hybrid DFT (HSE06) run on stannite HgCu2GeS4, Ge 3d5/2 core level finished: core-electron binding energy (CEBE) measured from the VB top = 29.96 eV
DFT (r2SCAN) run on triclinic CdLiBO3 in P-1 finished: Fröhlich coupling constant α for electrons = 2.01, electron-polaron binding energy E_b = 130 meV, electron polaron mass = 0.71 mₑ, effective longitudinal optical phonon frequency = 63 meV
DFT (r2SCAN) run on tetragonal GaZrAu2 in I4/mmm finished: CIELAB lightness = 81, CIELAB a* = 0.00, b* value = 4, C*_ab = 4
DFT (r2SCAN) run on FeCo2GaN in P4/mmm finished: reflectance at 450 nm = 42 %, reflectance at 550 nm = 50 %, reflectance at 633 nm = 48 %, reflectance at 650 nm = 49 %
r2SCAN+U run on Ba6Ni7F26 in Immm finished: atomic volume = 14 A^3/atom
DFT (r2SCAN) run on hexagonal BN, Li_i diffusion, q=+1 (remark: this method missed its lab check) finished: migration barrier in the (0 0 1) plane = 0.48 eV
HISS run on tetragonal CuRbCs4O2Te in P4/mmm finished: minimum optical phonon frequency ω_min at the Γ point (imaginary modes negative) = 31.41 1/cm
AM05 run on B2 FeTi finished: unit-cell parameter a = 2.914 angstrom; vs measured: a = 2.976 Å
r2SCAN+rVV10 run on RbGeBrF2 in P21/m finished: magnitude of the Ge quadrupole coupling constant = 82.8 MHz, highest nuclear quadrupole resonance frequency of germanium = 13.7 MHz, main component V_zz of the EFG tensor at Br = 22.2 ×10²¹ V/m², Br-site field-gradient asymmetry parameter = 0.02, magnitude of the Br quadrupole coupling constant = 166 MHz, highest nuclear quadrupole resonance frequency of bromine = 82.8 MHz
r2SCANh run on β-Bi2O3 finished: atomic volume = 17 A^3/atom; vs measured: volume 16.88 Å³/atom (diffraction)
optB86b-vdW run on rhombohedral TaLaMg2Se6 in R-3 finished: hole effective mass (harmonic mean over directions) = 0.248 mₑ
r2SCAN+rVV10 run on YSb (100) on an IrO2 (110) substrate finished: work of separation = 2.51 J m-2, shortest nearest-neighbour distance across the interface = 2.16 angstrom, work function difference (YSb minus IrO2) = -1.95 eV
r2SCAN + spin-orbit coupling run on NH4Be2(BO3)F2 in R3, holes finished: thermopower at 600 K for a doping level of 1e+18 cm⁻³ = 805 uV/K, thermopower at 600 K for a doping level of 1e+19 cm⁻³ = 607 uV/K, thermopower at 600 K for a doping level of 1e+20 cm⁻³ = 409 uV/K, thermopower at 600 K for a doping level of 1e+21 cm⁻³ = 215 uV/K
DFT (r2SCAN) run on NiRhSi4 in P4/mmm finished: v_t (polycrystal) = 3.167 km s⁻¹, elastic-constant Debye temperature T_D = 440.9 K
r2SCAN+rVV10 run on BaScTe3 in Pnma finished: plasma energy ħω_p = 1.99 eV, Fermi velocity v_F (rms) = 3.29 ×10⁵ m/s, bulk resistivity × electron mean free path = 43.3 ×10⁻¹⁶ Ω m², ω_p,min = 1.47 eV, max. plasma freq. = 2.67 eV, best-axis ρλ = 24.4 ×10⁻¹⁶ Ω m²
DFT (r2SCAN) run on orthorhombic Zn2Au in Cmcm finished: occupation n_5d per Au atom = 9.8, DOS-weighted average of E − E_F over occupied Au 5d states = -5.46 eV, occupation n_3d per Zn atom = 10, DOS-weighted average of E − E_F over occupied Zn 3d states = -8.01 eV
DFT (r2SCAN) run on tetragonal Zn4Au4Ag5 in I4/m finished: main component V_zz of the EFG tensor at Zn = 1.73 ×10²¹ V/m², Zn-site field-gradient asymmetry parameter = 0.94, magnitude of the Zn quadrupole coupling constant = 5.10 MHz, highest nuclear quadrupole resonance frequency of zinc = 1.36 MHz
r2SCAN shifted to the HSE06 gap run on rhombohedral NaOCN in R3m finished: static index of refraction (electronic only) = 1.55, high-frequency relative permittivity = 2.39, n(589 nm) = 1.56, birefringence Δn at long wavelengths = 0.430, double refraction for 589 nm light = 0.451, reciprocal dispersive power = 52; vs measured: refractive index 1.627 (F5_1 type, at 589 nm, along c)
DFT (r2SCAN) run on monoclinic Zn3CdSe3Te in Cm, -1.5% uniaxial strain along [001] finished: minimum optical phonon frequency ω_min at the Γ point (imaginary modes negative) = 32.24 1/cm
DFT (r2SCAN) run on cubic SnMn3C in Pm-3m finished: imaginary part of the dielectric constant due to interband transitions at 0.5 eV = 41, imaginary part of the dielectric constant due to interband transitions at 0.75 eV = 39, imaginary part of the dielectric constant due to interband transitions at 1 eV = 41, imaginary part of the dielectric constant due to interband transitions at 1.25 eV = 35, imaginary part of the dielectric constant due to interband transitions at 1.5 eV = 24, imaginary part of the dielectric constant due to interband transitions at 2 eV = 18
DFT (r2SCAN) run on Sc3Ir2Ga4 in C2/m finished: interband ε_2 averaged over 800–2500 nm = 24
hybrid DFT (HSE06) run on monoclinic MnCoTlSe3 in P21/m finished: theoretical E_gap = 0.5 eV
r2SCAN with HSE06 band edges run on GaAl3N4 in Pmn21, N vacancy, site 4b at 0.24 0.66 0.38, in the growth that favours it most finished: formation energy for E_F in the middle of the band gap = 2.96 eV
DFT (r2SCAN) run on Na3ZnB5O10 in P21/c finished: average Bader charge of Na = 0.90 e, average Bader charge of Zn = 1.36 e, average Bader charge of B = 2.42 e, average Bader charge of O = -1.61 e